Crystal & Space group & measured & Method & Result \\
\hline
ringwoodite (Mg$_{2}$SiO$_{4}$) & - & linear thermal expansion coefficient = 6.2 10⁻⁶/K (295 K, experimental ambient value) & DFT-r2SCAN & mean linear thermal expansion at 300 K in the full quasi-harmonic approximation by r2SCAN 6.8 10⁻⁶/K; share of the positive part of the expansion at 300 K that modes with a negative Grüneisen parameter cancel, by r2SCAN 0.00 % \\
Au$_{2}$Ti$_{4}$N$_{3}$ & P$\bar{3}$m1 & - & DFT-r2SCAN & mean linear thermal expansion at 300 K in the full quasi-harmonic approximation by r2SCAN 10.4 10⁻⁶/K; share of the positive part of the expansion at 300 K that modes with a negative Grüneisen parameter cancel, by r2SCAN 0.00 %; lowest thermal expansion in any direction at 300 K by r2SCAN 8.0 10⁻⁶/K; highest thermal expansion in any direction at 300 K by r2SCAN 10.5 10⁻⁶/K \\
Ni$_{3}$Sb & I4/mmm & - & DFT-r2SCAN & mean linear thermal expansion at 300 K in the full quasi-harmonic approximation by r2SCAN 14.6 10⁻⁶/K; share of the positive part of the expansion at 300 K that modes with a negative Grüneisen parameter cancel, by r2SCAN 0.00 %; product of Young's modulus and the square of r2SCAN's mean linear expansion at 300 K 37.3 J/(m³ K²) \\
AgSnSe$_{2}$ & R$\bar{3}$m & - & r²SCAN+rVV10 & mean linear thermal expansion at 300 K in the full quasi-harmonic approximation by r2SCAN 21.7 10⁻⁶/K; share of the positive part of the expansion at 300 K that modes with a negative Grüneisen parameter cancel, by r2SCAN 0.00 %; product of Young's modulus and the square of r2SCAN's mean linear expansion at 300 K with dispersion forces 27.5 J/(m³ K²) \\